Simulation summary

Ga4NAs2Sb in I-42m, no. 121 / DFT (PBEsol) / lowest zone-centre optic mode frequency (negative when imaginary) 74.67 cm^-1
LaNi5Al2 in I4/mmm, no. 139 / DFT (PBEsol) / D(E) averaged from about 0.2 eV below to about 0.2 eV above E_F 0.420 states/eV per atom / VRH shear modulus G 44.55 GPa / Young's modulus E in the Hill approximation 120.1 GPa / elastic constant C11 210.0 GPa / elastic constant C12 77.37 GPa / elastic constant C13 110.0 GPa
Rh5Al2Si in Pbam, no. 55 / r2SCAN meta-GGA / g(E_F) 0.37 per eV per atom
TaV2Mo2C3 in I4/mmm, no. 139 / DFT (PBEsol) / ρ_calc 9.38 g/cm3 / energy relative to the most stable decomposition products 126 meV atom⁻¹ / electronic density of states at the Fermi level N(E_F) 0.45 per eV per atom
aluminium tantalate (AlTaO4) in C2/m, no. 12, (001) face, top layer 2 O, then Al, from the bulk band edges / HSE06 hybrid DFT / surface electron affinity χ 2.52 eV
Er2Co(SO4)2(TeO3)2 in P-1, no. 2 / r2SCAN+U shifted to the HSE06 gap (remark: 4f levels left out) / direct absorption onset at α = 1 μm⁻¹ 5.22 eV / calculated absorption onset relative to the band gap 0.45 eV / direct absorption onset at α = 10 μm⁻¹ 6.10 eV / direct-transition absorption coefficient α(589 nm) 0.00 per μm / ideal solar cell efficiency η (thickness L = 0.5 μm, direct absorption) 0.0 %
Rb4CdBr6 in R-3c, no. 167 / r2SCAN+rVV10 / root-mean-square displacement of rubidium along the c axis at 298 K 0.163 Å / r.m.s. amplitude of thermal vibration of Rb transverse to the c-axis at T = 298 K 0.175 Å / root-mean-square displacement of cadmium along the c axis at 298 K 0.131 Å / r.m.s. amplitude of thermal vibration of Cd transverse to the c-axis at T = 298 K 0.138 Å / root-mean-square displacement of bromine along the c axis at 298 K 0.152 Å / r.m.s. amplitude of thermal vibration of Br transverse to the c-axis at T = 298 K 0.156 Å
Cu2HgSiTe4(110) [I-42m] with an AlB2(10-11) [P6/mmm] overlayer, coincidence cell 3 / r2SCAN+rVV10 / shortest nearest-neighbor distance across the interface 2.04 Å / interface dipole -0.391 eV
V4CSe5 in C2/m / HSE06 hybrid DFT / calculated E_g (direct) 0.39 eV
LaNbO4(110) [C2/c]/SiO2(01-11) [P3221] / r2SCAN+rVV10 with HSE06 band edges / valence band lineup (LaNbO4 measured from SiO2) 1.11 eV / conduction band lineup (LaNbO4 measured from SiO2) -1.49 eV
Ag4ClF3 in Pmmn / r2SCAN meta-GGA / average electron effective mass 0.38 m0
AgTi in Cmme, no. 67, on the lattice of MgTi / r2SCAN meta-GGA / mean nearest-neighbor separation 2.841 Å / average Ag-site bond length (12 nearest neighbors) 3.111 Å
MnAl3 in P42/mnm, no. 136 / DFT (PBEsol) / D(E) averaged from about 0.4 eV below to about 0.4 eV above E_F 0.394 states/eV per atom / spin polarization near E_F 28.52 % / maximum site-projected spin moment 0.958 Bohr magnetons
Sc4Os7Ge6 in Im-3m, no. 229 / r2SCAN meta-GGA / E_form -0.48 eV per atom
CsNa2CuO2 in I4/mmm, no. 139 / r2SCAN shifted to the HSE06 gap / index of refraction at 589 nm for light polarized perpendicular to the c-axis 1.91 / index of refraction along c at a wavelength of 589 nm 1.92
TaMnO2F4 in P4/mmm, no. 123, 1 + 1 superlattice / r2SCAN meta-GGA / R(589 nm) 5.883 % / optical constant n at 589 nm 1.546 / optical constant n at 193 nm 1.161 / absorption index k at 193 nm 1.108
Sr2NiAu in Amm2, no. 38 / r2SCAN meta-GGA / CIELAB lightness L* 77 / a* value 0.00 / CIELAB b* -2 / CIELAB chroma 2
TlRa2LaCu2O7 in Pmm2, no. 25 / HSE06 hybrid DFT / maximum absolute local magnetic moment on Cu (atomic-sphere integration) 0.66 Bohr magnetons
Sr2CoReO6 in P21/c, no. 14 / r2SCAN+U / bulk modulus K 148 GPa
Y11Ga20SbO48 in C2 / r2SCANh / E_form -2.75 eV per atom
LaRu3Ga2 in P6/mmm, no. 191 / r2SCAN meta-GGA / bare Drude plasma energy 5.36 eV / lowest principal unscreened plasma frequency 4.43 eV / lowest-energy plasmon 14.17 eV / −ε′/ε″ (633 nm) 0.45 / solar energy absorption of an opaque layer 34 % / daylight transmission at 10 nm thickness 29 %
lutetium orthophosphate (LuPO4) in Cmcm, no. 63 / HSE06 hybrid DFT / calculated E_g (direct) 8.30 eV; vs experimental value: LuPO4 (I41/amd): optical gap = 8.6 eV (host exciton creation energy)
CaFeCoSiGe in P4mm, no. 99 / MACE-MPA-0 (machine-learned potential) / elastic constant C44 60.39 GPa / ν_H 0.269 / polycrystalline longitudinal elastic wave velocity v_l 5.632 km s⁻¹ / polycrystalline transverse sound velocity 3.164 km s⁻¹ / Debye temperature derived from elastic moduli 417.6 K
MgPdAuGa in F-43m / r2SCAN meta-GGA / average Bader volume of Mg 5.3 Å³ / average Bader volume of Pd 20.4 Å³ / average Bader volume of Au 23.8 Å³ / average Bader volume of Ga 13.8 Å³